Computed values

B3As2Sb (I-4m2), +6.75% shear strain between [001] and [110]
functional: PET-OMAD-S (machine-learned potential)
isotropic average of the lattice thermal conductivity tensor at 300 K: 199.5 W m-1 K-1
300 K lattice thermal conductivity (LTC) transverse to the c axis: 233.5 W m-1 K-1
isotropic average of the lattice thermal conductivity tensor at 300 K in the absence of isotopic disorder: 221.7 W m-1 K-1

tetragonal Mg3BN3 (P4/mmm, #123), uniaxial strain ∥ [001]: +2.4%
functional: PET-OMat-S (machine-learned potential)
isotropic average of the lattice thermal conductivity tensor at 300 K: 12.87 W m-1 K-1
300 K lattice thermal conductivity (LTC) transverse to the c axis: 14.98 W m-1 K-1
lattice thermal conductivity κ_L along c at 300 K: 8.630 W m-1 K-1
isotropic average of the lattice thermal conductivity tensor at 300 K in the absence of isotopic disorder: 13.21 W m-1 K-1

orthorhombic Hf3N2O3 (Cmcm, #63)
functional: PET-OMAD-S (machine-learned potential)
isotropic average of the lattice thermal conductivity tensor at 300 K: 14.49 W m-1 K-1
isotropic average of the lattice thermal conductivity tensor at 300 K in the absence of isotopic disorder: 14.55 W m-1 K-1

zincblende MgSe
functional: r2SCAN
isotropic average of the lattice thermal conductivity tensor at 300 K: 27.38 W m-1 K-1
isotropic average of the lattice thermal conductivity tensor at 300 K in the absence of isotopic disorder: 30.39 W m-1 K-1

rhombohedral SrCaO2 (R-3m, #166), -1.5% isotropic strain within the (11-20) plane
functional: PET-OMat-S (machine-learned potential)
isotropic average of the lattice thermal conductivity tensor at 300 K: 7.654 W m-1 K-1
300 K lattice thermal conductivity (LTC) transverse to the c axis: 7.738 W m-1 K-1
lattice thermal conductivity κ_L along c at 300 K: 7.486 W m-1 K-1
isotropic average of the lattice thermal conductivity tensor at 300 K in the absence of isotopic disorder: 7.700 W m-1 K-1

trigonal BaZn2P2 (P-3m1, #164)
functional: PET-OMat-S (machine-learned potential)
isotropic average of the lattice thermal conductivity tensor at 300 K: 3.590 W m-1 K-1
300 K lattice thermal conductivity (LTC) transverse to the c axis: 3.906 W m-1 K-1
lattice thermal conductivity κ_L along c at 300 K: 2.959 W m-1 K-1
isotropic average of the lattice thermal conductivity tensor at 300 K in the absence of isotopic disorder: 3.667 W m-1 K-1

Cu2ZnSnS4 (I-42m)
functional: PET-MAD-S 1.6 (machine-learned potential)
isotropic average of the lattice thermal conductivity tensor at 300 K: 7.642 W m-1 K-1
300 K lattice thermal conductivity (LTC) transverse to the c axis: 7.857 W m-1 K-1
lattice thermal conductivity κ_L along c at 300 K: 7.212 W m-1 K-1
isotropic average of the lattice thermal conductivity tensor at 300 K in the absence of isotopic disorder: 7.721 W m-1 K-1
lab value: thermal conductivity 3 W/(m K) (300 K, measured total conductivity of a poor electrical conductor)